Calculated properties

* Cd$_{2}$Mg$_{3}$ZnS$_{6}$ (space group P1): HSE06 calculated bandgap 3.3 eV
* Na$_{4}$SrTe$_{2}$F$_{2}$ (space group P4/mmm), at 1 GPa: HSE06@PBE calculated bandgap 1.1 eV
* CdIn$_{2}$Zr$_{2}$S$_{8}$ (space group Imm2): HSE06 calculated bandgap 2.1 eV
* RbHB2P2O9 (space group P21/c): HSE06 calculated bandgap 7.8 eV
* Na$_{2}$CaCuBr$_{5}$ (space group Cmc2$_{1}$): HSE06 calculated bandgap 3.6 eV
* AcBeUN3 (space group P21/m): HSE06 calculated bandgap 0.0 eV
* B3Al2P4As (space group R3m): vdW-DF3-opt1 calculated bandgap 0.0 eV
* C$_{4}$H$_{3}$N$_{3}$O$_{4}$Zn (space group Pca2$_{1}$): HSE06 calculated bandgap 3.4 eV
* CaY$_{2}$O$_{2}$ (space group I4/mmm): HSE06 calculated bandgap 0.0 eV
* Y$_{2}$Au$_{2}$Bi (space group P4/mbm): r2SCAN+rVV10 calculated bandgap 0.0 eV
* RbK4AgSb2 (space group #166): r2SCAN calculated bandgap 1.2 eV
* Pt$_{2}$AgGa$_{2}$ (space group P$\bar{3}$m1): LAK calculated bandgap 0.0 eV
* CaPd (space group Cmcm): r2SCAN calculated bandgap 0.0 eV
* Al$_{2}$SiO$_{5}$ (space group I4$_{1}$/amd): r2SCAN calculated bandgap 6.4 eV [lab value: Al2SiO5 (Pnma): band gap = 9.1 eV (single crystal, XPS valence edge plus core-level electron energy loss onset)]
* AlTaO4 (space group F-43m), on the lattice of AlVO4: GW (G₀W₀@HSE06) calculated bandgap 8.0 eV
* Sr$_{2}$MnZrSe$_{5}$ (space group Cmc2$_{1}$): HSE06 calculated bandgap 1.2 eV
* CrP$_{2}$O$_{7}$ (space group P2$_{1}$): r2SCAN+U calculated bandgap 0.3 eV
* Rb$_{5}$Pu$_{2}$F$_{12}$ (space group C2/m): HSE06 calculated bandgap 0.3 eV
* MgTi$_{4}$Ru$_{5}$ (space group P4/mmm): r2SCAN calculated bandgap 0.0 eV
* BaAlAu$_{2}$Ga (space group I$\bar{4}$m2), on the lattice of BaMgAu2Ga: r2SCAN+D3(BJ)-ATM+SOC calculated bandgap 0.0 eV
* C$_{2}$I$_{4}$O$_{2}$Pt$_{2}$ (space group C2/c), -0.8% biaxial strain in the (010) plane: HSE06+D3(BJ) calculated bandgap 2.6 eV
* MgGeP$_{2}$ (space group Fdd2): HSE06 calculated bandgap 2.1 eV [lab value: MgGeP2 (sphalerite, F-43m): band gap = 2.0 eV]
* SrSnF6 (space group P312): HSE06 calculated bandgap 8.1 eV
* Rb$_{2}$NpI$_{4}$Cl$_{2}$ (space group C2/m): r2SCAN+U calculated bandgap 1.5 eV
* CaScAu$_{2}$Si$_{2}$ (space group P$\bar{6}$m2): r2SCAN calculated bandgap 0.0 eV
* PdAu$_{3}$In$_{3}$Sn$_{3}$ (space group P3m1): HSE06 calculated bandgap 0.0 eV
* BaMgO2 (space group P4/nmm), (100) surface, 9.8 Å film: r2SCAN+D4 calculated bandgap 3.2 eV
* Zn$_{3}$WN$_{4}$ (space group I$\bar{4}$2m): GW (G₀W₀@r2SCAN) calculated bandgap 3.4 eV [lab value: Zn3WN4 (Pmn21): band gap = 4.0 eV (powder, diffuse reflectance)]
* MoCrC (space group P2$_{1}$/c): PBEsol calculated bandgap 0.0 eV
* KTl$_{2}$LaBr$_{6}$ (space group P2$_{1}$/c): r2SCAN+rVV10 calculated bandgap 3.9 eV
* Be$_{2}$SnGeAs$_{4}$ (space group I$\bar{4}$), -1% biaxial strain in the (001) plane: RS-DDH calculated bandgap 1.1 eV
* NaFeP (space group P4/nmm): PBEsol calculated bandgap 0.0 eV